Computed values

[DFT (r2SCAN)] Lu7Te in Cmcm: permittivity at 633 nm (ε1) = 0.37, permittivity at 633 nm (ε2) = 18
[r2SCAN+U] tavorite-type LiV(PO4)F: rms displacement along one axis at 298 K (Li) = 0.139 Å, rms displacement along one axis at 298 K (V) = 0.066 Å, rms displacement along one axis at 298 K (P) = 0.066 Å, rms displacement along one axis at 298 K (O) = 0.089 Å, rms displacement along one axis at 298 K (F) = 0.089 Å
[DFT (r2SCAN)] sodium lithium gallium arsenide Na2LiGaAs2 in Cmce, 300 K: lattice thermal conductivity within one 100 nm grain (a) = 2.3 W/(m K), lattice thermal conductivity within one 100 nm grain (b) = 1.2 W/(m K), lattice thermal conductivity within one 100 nm grain (c) = 2.2 W/(m K)
[DFT (r2SCAN)] Ca-Y-Cu compound CaYCu in I4mm: volume = 26.9 Å³/atom
[Boltzmann equation in PET-OMat, on a structure that the potential relaxed and DFT didn't] MgNiO2 in R-3m, temperature: 300 (remark: without scattering by spins): mean lattice thermal conductivity at 300 K by the Boltzmann equation in a learned potential = 19.93 W/(m K), lattice thermal conductivity in its best direction at 300 K by the Boltzmann equation in a learned potential = 21.20 W/(m K), lattice thermal conductivity in its worst direction at 300 K by the Boltzmann equation in a learned potential = 17.40 W/(m K), ratio of the best direction's lattice thermal conductivity to the worst's at 300 K by the Boltzmann equation in a learned potential = 1.22, mean lattice thermal conductivity with one isotope of each element at 300 K by the Boltzmann equation in a learned potential = 20.90 W/(m K), lattice thermal conductivity along a at 300 K by the Boltzmann equation in a learned potential = 21.20 W/(m K)
[DFT (r2SCAN)] copper hafnium oxide CuHfO3 in P-1: density = 8.65 g/cm³, energy above competing phases = 58 meV/atom, cohesive energy = 6.29 eV/atom
[r2SCAN with HSE06 band edges] reidite (ZrSiO4) in I41/a, Si on Zr's site (remark: further charges may be stable): zero phonon line (hole capture at charge -1) = 4.50 eV, relaxation energy (hole capture at charge -1) = 1.57 eV, mean phonon energy (hole capture at charge -1) = 59 meV, lower bound on the Huang Rhys factor (hole capture at charge -1) = 26.4, classical barrier to nonradiative capture (hole capture at charge -1) = 1.37 eV, emission peak if radiative (hole capture at charge -1) = 2.93 eV
[DFT (r2SCAN)] strontium calcium tin oxide SrCaSn2O6 in Pmc21: shear modulus = 86.6 GPa, Young's modulus = 221 GPa, Poisson ratio = 0.27, density = 5.96 g/cm³, hydrostatic bulk modulus = 163 GPa, universal anisotropy index = 0.04
[r2SCAN+rVV10] BaLaAuTe2S in Cmcm: hole mass (along a) = 0.29 m_e, hole mass (along b) = 0.56 m_e, hole mass (along c) = 2.0 m_e
[DFT (r2SCAN)] Mg-Ga-Al compound MgGa2Al2 in I4/mmm (remark: metallic, and in good metals electrons carry most of the heat): bulk over shear modulus = 3.83, longitudinal sound speed = 4.87 km/s, transverse sound speed = 2.14 km/s, mean sound speed = 2.42 km/s, Debye temperature = 272 K, minimum lattice thermal conductivity = 0.73 W/(m K)
[r2SCAN+U] scandium molybdenum oxide ScMoO4 in Pbcn: electron mass (along c) = 2.1 m_e, electron mass (along a) = 2.3 m_e, electron mass (along b) = 3.0 m_e
[r2SCAN+U] Ba(VO)2(HSeO3)2(SeO3)2 in P21/c: bulk over shear modulus = 1.70, longitudinal sound speed = 4.35 km/s, transverse sound speed = 2.50 km/s, mean sound speed = 2.77 km/s, Debye temperature = 349 K, minimum lattice thermal conductivity = 0.93 W/(m K)
[DFT (r2SCAN)] Sc4PdPt2Ag in R-3m: states at Fermi level with spin-orbit coupling = 0.59 per eV per atom
[DFT (r2SCAN)] 4H-SiC, O at the C position: transition level above valence band (+2/+1) = 1.69 eV, transition level above valence band (+1/0) = 1.97 eV
[DFT (r2SCAN)] Rb3Ag(PO4)2 in P-1: electron mass (at 11° from a) = 7.0 m_e, electron mass (at 18° from the normal to the ab plane) = 16 m_e
[DFT (r2SCAN)] Ti-Al compound Ti2Al3 in P4/m: field gradient Vzz (Ti) = -2.60 ×10²¹ V/m², field gradient's asymmetry (Ti) = 0.97, quadrupole coupling size (Ti) = 15.5 MHz, highest NQR line (Ti) = 2.99 MHz
[DFT (r2SCAN)] Mg6CdIn in P-6m2: reflectance (450 nm) = 86 %, reflectance (550 nm) = 85 %, reflectance (633 nm) = 84 %, reflectance (650 nm) = 84 %
[DFT (r2SCAN)] rubidium strontium chromium oxide Rb2SrCr2O8 in R-3m: mean Bader basin volume (Rb) = 22.9 Å³, mean Bader basin volume (Sr) = 17.7 Å³, mean Bader basin volume (Cr) = 7.1 Å³, mean Bader basin volume (O) = 16.2 Å³
[DFT (r2SCAN)] tetragonal perovskite BaPbO3: electrons per atom (filled shells, O 2p) = 5.1, band centre from the valence band top (filled shells, O 2p) = -1.43 eV
[hybrid DFT (HSE06)] CdZn3O4 in Pmn21: calculated band gap = 2.00 eV; vs observed: CdZn3O4 (alloy, P63mc): band gap 2.46 eV (film, near-band-edge luminescence)
[r2SCAN+rVV10 with HSE06 band edges] ordered W0.5Mo0.5Se2 in P-6m2, Nb at the Mo position, Δμ at the growth limit of lowest defect ΔHf: formation energy with Fermi level at valence band top (charge 0) = 0.35 eV, formation energy with Fermi level at valence band top (charge -1) = 0.44 eV
[DFT (PBEsol)] wurtzite ZnTe in P63mc, -1.2% biaxial strain in the (0001) plane: energy relative to the unstrained cell = 3.437 meV/atom, mean in-plane stress, positive in tension = -1.347 GPa
[r2SCAN+rVV10] rubidium copper technetium bromide RbCu2TcBr8 in C2/m: nearest neighbours (Cu–Br) = 2.29 Å, nearest neighbours (Tc–Br) = 2.51 Å, nearest neighbours (Rb–Br) = 3.46 Å
[r2SCANh] Ca16SnGe15O48 in P-1: calculated band gap = 3.84 eV